DFT results

At the r2SCAN meta-GGA level, cubic Al<sub>6</sub>Zn<sub>4</sub>S<sub>13</sub> (No. 217) shows a theoretical density of 2.64 g/cc, a signed distance to the hull of all other phases (positive above) of 131 meV/atom and a cohesion energy of 3.92 eV per atom. Experiment gives CoSi2 (Fm-3m) a cohesive energy of 4.931 eV per atom (latent heat of sublimation). Experiment gives CoSi2 (cubic, Fm-3m) a density of 4.95 g/cm³. At the r2SCAN meta-GGA level, CoSi2 (I4/mcm) shows a theoretical density of 5.39 g/cc, a signed distance to the hull of all other phases (positive above) of 198 meV/atom, a cohesion energy of 4.89 eV per atom and a total DOS at the Fermi energy of 0.33 per eV per atom. At the r2SCAN+rVV10 level, amorphous Hf55Ba39La6 oxide (remark: a learned potential made the glass) shows a mass per unit volume of 7.30 g/cc. According to r2SCAN+rVV10, MoPNSe3 (Pmma) has a theoretical density of 4.47 g/cc, a signed distance to the hull of all other phases (positive above) of 327 meV/atom, a cohesion energy of 3.93 eV per atom and a total DOS at the Fermi energy of 0.25 per eV per atom. According to r2SCAN+rVV10, tetragonal Bi<sub>2</sub>Ba<sub>4</sub>O (No. 107) has a theoretical density of 6.29 g/cc, a signed distance to the hull of all other phases (positive above) of -60 meV/atom and a cohesion energy of 4.14 eV per atom. According to r2SCAN meta-GGA, Li2MgSnS4 (Pmn21) has a theoretical density of 2.66 g/cc, a signed distance to the hull of all other phases (positive above) of -12 meV/atom and a cohesion energy of 3.71 eV per atom. At the DFT (PBEsol) level, tetragonal MoSc<sub>2</sub> (No. 129) shows a theoretical density of 5.04 g/cc, a signed distance to the hull of all other phases (positive above) of 26 meV/atom and a total DOS at the Fermi energy of 1.33 per eV per atom. According to r2SCAN meta-GGA, orthorhombic Mn<sub>2</sub>ZrB<sub>4</sub> (No. 44) has a theoretical density of 5.944 g/cc, an average distance from each atom to its closest neighbor of 1.970 Å, a length of lattice vector a of 3.033 Å, a unit-cell edge length b of 3.173 Å, a c lattice constant of 14.19 Å and a mean interatomic distance between zirconium and its 6 nearest neighbouring atoms of 2.453 Å. According to r2SCAN meta-GGA, PtSi2 (Fm-3m) has a theoretical density of 8.710 g/cc, an average distance from each atom to its closest neighbor of 2.496 Å, a length of lattice vector a of 5.765 Å and a Pt-site bond length averaged over the 8 nearest neighbours of 2.496 Å. According to r2SCAN meta-GGA, TiCo8 (I4/mmm) has a theoretical density of 8.51 g/cc, a cohesion energy of 4.77 eV per atom and a total DOS at the Fermi energy of 0.69 per eV per atom. At the r2SCAN+rVV10 level, Al4As2Se3 (Imm2) shows a theoretical density of 3.81 g/cc, a signed distance to the hull of all other phases (positive above) of 9 meV/atom and a cohesion energy of 4.06 eV per atom. At the r2SCAN+rVV10 level, amorphous Sb19Ge5Te76 (remark: a learned potential made the glass) shows a density (d) of 5.803 g/cc, a Young's modulus E of 20.983 GPa, a mean coordination number (MCN) of 2.583, a mean bond distance of 2.861 Å and an energy of formation of 0.044 eV per atom. In experiments on ScAgO2 (R-3m), a = 3.211, c = 18.538 Å (3-layer polytype, powder). According to HSE06 hybrid DFT, 3R-ScAgO<sub>2</sub> has a theoretical density of 5.540 g/cc, an average distance from each atom to its closest neighbor of 2.085 Å, a length of lattice vector a of 3.217 Å, a c lattice constant of 18.55 Å and a mean interatomic distance between scandium and its 6 nearest neighbouring atoms of 2.117 Å. At the r2SCAN+rVV10 level, monoclinic CrAsTe<sub>4</sub> (No. 10) shows a theoretical density of 6.55 g/cc. At the r2SCAN+rVV10 level, Nd2GeSe (P4/mmm) shows a theoretical density of 6.73 g/cc, a signed distance to the hull of all other phases (positive above) of -11 meV/atom and a total DOS at the Fermi energy of 0.21 per eV per atom. According to r2SCAN+rVV10, BaPd2BiSb (P21/m) has a theoretical density of 9.04 g/cc.